Simulation summary

[r2SCAN + spin-orbit coupling] Ca2 O4 Ti1 in Fddd, n-type carriers: Seebeck coefficient S at T = 900 K and doping concentration 1e+18 cm⁻³ = -594 μV/K, Seebeck coefficient S at T = 900 K and doping concentration 1e+19 cm⁻³ = -396 μV/K, Seebeck coefficient S at T = 900 K and doping concentration 1e+20 cm⁻³ = -208 μV/K, Seebeck coefficient S at T = 900 K and doping concentration 1e+21 cm⁻³ = -69 μV/K
[r2SCAN+rVV10] Rh(111) on Al2O3(01−12) (corundum structure) (remark: this method failed a lab check: a work of adhesion's change between two substrates): interface separation energy = 1.53 J m⁻², work of adhesion Wad (at most 2γ_metal) = 1.53 J m⁻², contact angle = 115 degrees
[r2SCAN with HSE06 band edges] ScAl3N4 in Cm, Nd on Sc's site, in the growth that favours it most (remark: further charges may be stable): ΔEf(q = 0) with the Fermi energy at the VBM = 1.65 eV
[HSE12s] chalcopyrite CdGeP₂ in I4̄2d, cadmium-site lead, 1 of 10 replaced: calculated widest band gap in the vicinity of the Fermi level = 0.808 eV, calculated energy gap between occupied and unoccupied states = 0.808 eV [experiment: undoped CdGeP2 (I-42d): band gap 1.8 eV]